According to DFT-r2SCAN, cotunnite hafnium dioxide has a magnetization M of 0.00 Bohr magnetons per atom.
According to DFT-r2SCAN, a (11-20)-oriented rhombohedral Cs4PBr surface (R-3m) (15.6 Å film) has a surface EA of 1.59 eV.
At the DFT-PBEsol level, ilmenite-type NaNbO3 (R-3) shows a calculated band gap of 4.11 eV. Measurements on NaNbO3 (Pbcm) find a band gap of 3.4 eV (photoconductivity).
According to VASP (PBEsol), CdTe:Li (8% MgTe, [Li] = 10^17 cm⁻³, growth temperature 1000 °C, anion share 0.65) has a log10 of the hole concentration in cm⁻³ of 17.96, an EA − EV of 0.0624 eV, a decimal logarithm of the solubility in atoms per cubic centimetre of 21.42 and a dopant supersaturation of -1.10 eV.
According to DFT-PBE, hexagonal Li2Sn (P63/mmc) has a DOS within ~0.2 eV of EF of 0.301 states/eV per atom.
According to DFT-PBEsol, B1 rubidium fluoride has a K0 of 29 GPa. When it is measured, the bulk modulus is 28 GPa (adiabatic).
According to DFT-r2SCAN, tetragonal Hf3Nb4Ag (P4/mmm) has a formation energy per atom of 0.00 eV atom⁻¹.
At the DFT code (r2SCAN, Freysoldt) level, 85%-Al AlGaN with Si doping of 10^18/cm³ at a growth temperature of 1050 °C and a relative chemical potential Δμ(N) of −1 eV shows a log10 of the free electron concentration in cm⁻³ of 17.23 and a donor supersaturation of 0.208 eV.
At the SevenNet-l3i5 (machine-learned potential) level, WGeV (I4mm) shows a lowest optical phonon frequency at Γ (imaginary shown as negative) of 120.8 cm⁻¹.
At the DFT-HSE06 level, AgGaTe2 (I-42d) shows a calculated minimum direct band gap of 1.19 eV and a mass density of 5.82 g cm⁻³. Measurements on it find a band gap of 1.15 eV and a density of 6.05 g/cm³ (chalcopyrite, X-ray).
According to r2SCANh, Li4MgSeO6 (C2) has a magnetization M of 0.00 Bohr magnetons per atom.
According to r2SCAN+rVV10, cubic Ra2MgMoO6 (Fm-3m) has a mass density of 8.07 g cm⁻³, an energy relative to the most stable decomposition products of -45 meV per atom and a crystal binding energy relative to isolated atoms of 5.69 eV atom⁻¹.
According to DFT-HSE06, NaCu2SbS4 (I-42m) has a calculated minimum direct band gap of 1.39 eV.
According to DFT-PBE, triclinic Lu4O3(PO4)2 (P1) has an atomic volume of 11.9 Å³ per atom.
According to r2SCAN+U, orthorhombic Al2VO4(PO4) (P2221) has a mass density of 2.25 g cm⁻³ and an energy relative to the most stable decomposition products of 34 meV per atom.
According to DFT-r2SCAN, tetragonal cobalt difluoride (CoF2) (P42/mnm) has a mass density of 4.64 g cm⁻³, an energy relative to the most stable decomposition products of -259 meV per atom and a crystal binding energy relative to isolated atoms of 4.41 eV atom⁻¹. As measured, it has a density of 4.46 g/cm³ (298 K) and a cohesive energy of 4.37 eV per atom (heats of formation).
According to PBE+D3(BJ), a (100)-oriented orthorhombic Al5NP4 surface (Imm2) (5.6 Å film) has a surface EA of 4.89 eV.
According to HSE06+D3, monoclinic bismuth orthoborate (BiBO3) (P2/c) has an atomic volume of 12.7 Å³ per atom. As measured, BiBO3 (P21/c) has a volume of 13.07 Å³/atom (diffraction).
According to r2SCAN+rVV10, orthorhombic silver(I) sulfide (Ag2S) (Cmcm) has an atomic volume of 19.4 Å³ per atom. Experiment gives Ag2S (P21/c) a volume of 18.90 Å³/atom (diffraction).
At the a study of an altermagnet's splitting in HSE06 (with r2SCAN+U+rVV10's k-mesh correction) level, orthorhombic MnBrCl (P21212) (remark: from a coarse k-mesh) shows a mean AM spin splitting at the HSE06 level of 0.068 eV.
At the r2SCAN+rVV10 level, LiAuF4 (I4/mcm) shows a calculated minimum direct band gap of 2.94 eV.
According to DFT-PBEsol, tetragonal MgCdSe2 (P-4m2) has a lowest optical phonon frequency at Γ (imaginary shown as negative) of 55.64 cm⁻¹, an average lattice thermal conductivity at 300 K of 6.641 W/m-K, a κL perpendicular to c at 300 K of 6.978 W/m-K, a phonon thermal conductivity along the c-axis at 300 K of 5.969 W/m-K and a lattice thermal conductivity (κxx + κyy + κzz)/3 at 300 K with one isotope per element of 6.829 W/m-K.
According to r2SCAN+rVV10, orthorhombic Ta3CN (Cmcm) has a formation energy per atom of -0.72 eV atom⁻¹.
According to r2SCAN+rVV10, Ba3SiS (Pnma) has a mass density of 4.04 g cm⁻³, an energy relative to the most stable decomposition products of 68 meV per atom and a crystal binding energy relative to isolated atoms of 4.11 eV atom⁻¹.